Simulation summary

- Cs4(HSeO4)2(H3AsO4)(SeO4) in P21: HSE06 calculated energy band gap 5.85 eV
- C5H4CdN2O5 in P21/c: HSE06 calculated energy band gap 4.13 eV
- trigonal AcHfIrO6 in P312: HSE06 calculated energy band gap 1.67 eV
- SrNi2As2 in P-3m1: PBEsol calculated energy band gap 0.00 eV [measured: SrNi2As2 (I4/mmm): band gap 0 eV (a metal, no gap)]
- Sn8Si4TeSe5S10 in P1: G0W0 with spin-orbit coupling calculated energy band gap 2.45 eV
- orthorhombic Ca4Sb3 in Pbam: HSE06 calculated energy band gap 0.63 eV
- orthorhombic Zr4AlC2 in Cmcm: HSE06 calculated energy band gap 0.00 eV
- monoclinic SrPt(PO4)2 in C2/c: HSE06 calculated energy band gap 3.45 eV
- triclinic SbP3 in P1: HSE06+D3(BJ) calculated energy band gap 0.00 eV
- LiTlSrO3 in P21/m: HSE06 calculated energy band gap 2.48 eV
- cubic Co4FeRu3 in Im-3m: PBEsol+DMFT calculated energy band gap 0.00 eV
- orthorhombic RbZnScSe3 in Cmcm: r2SCAN+rVV10 calculated energy band gap 1.95 eV
- rhombohedral ScAlO3 in R3m: HSE06 calculated energy band gap 5.89 eV
- monoclinic Hf2TaSe3Te3 in Cm, free-standing 2D crystal, 2-layer stack: rVV10 calculated energy band gap 0.00 eV
- rhombohedral ordered In0.75Ga0.25P0.25As0.75 in R3m: HSEsol+SOC calculated energy band gap 0.15 eV
- Co(SO4)2 in P1: HSE06 calculated energy band gap 1.13 eV
- hexagonal LaNiGe in P-6m2: r2SCAN calculated energy band gap 0.00 eV
- CaNb2S6 in C2/m, -1% uniaxial strain along [100]: TASK calculated energy band gap 1.43 eV
- orthorhombic TbDyAg2Te4 in Cmm2: HSE06 (remark: 4f levels left out) calculated energy band gap 1.42 eV
- hexagonal BN, sheared by +4.5% between the [1-100] and [0001] axes: GFN1-xTB (tight binding) calculated energy band gap 3.94 eV [measured: unstrained BN (h-BN, P63/mmc): band gap 5.9 eV (approximate)]
- rhombohedral Mg2Co3CrS8 in R-3m: r2SCAN calculated energy band gap 1.08 eV
- Ba8V7O22 in C2/m: HSE06 calculated energy band gap 1.68 eV
- β-U3O8: HSE06 calculated energy band gap 2.86 eV [measured: U3O8 (Amm2): band gap 1.89 eV (film, UV-vis spectroscopy)]
- orthorhombic ordered Ba0.5Sr1.5Si in Pmn21: SCAN calculated energy band gap 0.31 eV
- trigonal ordered Ga0.75Al0.25As0.25Sb0.75 in P3m1: HSE06 calculated energy band gap 0.00 eV
- monoclinic AgMgNiF6 in C2/c: HSE06 calculated energy band gap 2.04 eV
- orthorhombic AgAlS2 in Pna21, +3% strain along [001], no Poisson relaxation: HSE06 calculated energy band gap 3.15 eV [measured: unstrained AgAlS2 (chalcopyrite, I-42d): band gap 3.13 eV]
- GaSb1−xPx (x = 0.511) in F-43m, statistically disordered mixed crystal: HSE06 calculated energy band gap 1.34 eV
- hexagonal BaPt5 in P6/mmm: HSEsol+SOC calculated energy band gap 0.00 eV
- triclinic PdO2F2 in P-1, 0.5 GPa: HSE06+D3 calculated energy band gap 2.32 eV
- chalcopyrite CuGaSe2 in I-42d, ε_biax = +2.25% in the (110) plane: HSE06 calculated energy band gap 1.24 eV [measured: unstrained CuGaSe2 (chalcopyrite, I-42d): band gap 1.63 eV (298 K, one of two listed values)]
- MgI2·H2O in Pnma: r2SCAN+rVV10 calculated energy band gap 4.45 eV